Reported measurements

MgCr2O4 (spinel, Fd-3m, Z = 8) was studied experimentally, and its cell volume V equals 572.8 Å³.

Li2GeMo3O8 (P63mc, 28 atoms per cell, 293 K, diffraction) was studied experimentally, and its cell volume V equals 283.6 Å³.

CoU (I213, Z = 8) was studied experimentally, and its cell volume V equals 256.9 Å³.

EuRu4P12 (filled skutterudite, Im-3, 34 atoms per cell) was studied experimentally, and its cell volume V equals 519.8 Å³.

TbB3O6 (C2/c, 40 atoms per cell, 293 K, diffraction) was studied experimentally, and its cell volume V equals 388.7 Å³.

Cd2PCl2 (P21/c, 20 atoms per cell, diffraction) was studied experimentally, and its cell volume V equals 477.9 Å³.

Cs2NaFeF6 (Cs2NaCrF6 type, R-3m, hexagonal axes, Z = 6) was studied experimentally, and its cell volume V equals 1037 Å³.

Zr6CoSn2 (P-62m, Z = 1, polycrystal, powder X-ray diffraction) was studied experimentally, and its cell volume V equals 189.9 Å³.

NH4H2AsO4 (tetragonal, paraelectric, I-42d, Z = 4, 298 K) was studied experimentally, and its cell volume V equals 457.1 Å³.

As measured, Li2SO4 (P21/c, Z = 4, diffraction) is found to have a cell volume V of 328 Å³.

As measured, UIr2Ge2 (HT modification, CaBe2Ge2 type, P4/nmm, Z = 2) is found to have a cell volume V of 168.8 Å³.

KMnH2OF4 (C2/c, 72 atoms per cell, diffraction) was studied experimentally, and its cell volume V equals 846.1 Å³.

Se (γ, P3121, 3 atoms per cell) was studied experimentally, and its cell volume V equals 81.66 Å³.

SrAu5 (P6/mmm, 6 atoms per cell, diffraction) was studied experimentally, and its cell volume V equals 126.6 Å³.

PtSe2 (CdI2 type, P-3m1, Z = 1, X-ray diffraction) was studied experimentally, and its cell volume V equals 61.09 Å³.

KH2PO4 (H2_2 (KH2PO4 type), I-42d, Z = 4, phase stable above -151 C) was studied experimentally, and its cell volume V equals 383.1 Å³.

As measured, H8C5SN2O4 (P21/c, Z = 4, 120 K, diffraction) is found to have a cell volume V of 776.4 Å³.

AgO (P21/c, Z = 4, diffraction) was studied experimentally, and its cell volume V equals 106 Å³.

FeO (R-3m, hexagonal axes, 6 atoms per cell, 8 K, diffraction) was studied experimentally, and its cell volume V equals 60.4 Å³.

Cs2SnCl6 (Fm-3m, 36 atoms per cell, diffraction) was studied experimentally, and its cell volume V equals 1108 Å³.

MgCr2O4 (spinel, Fd-3m, Z = 8, 298 K) was studied experimentally, and its cell volume V equals 579.7 Å³.

As measured, FeAgS2 (I-42d, Z = 4, diffraction) is found to have a cell volume V of 320.7 Å³.

As measured, NiHf2 (I4/mcm, 12 atoms per cell) is found to have a cell volume V of 215.5 Å³.

Tm5Mg24 (I-43m, Z = 2, diffraction) was studied experimentally, and its cell volume V equals 1408 Å³.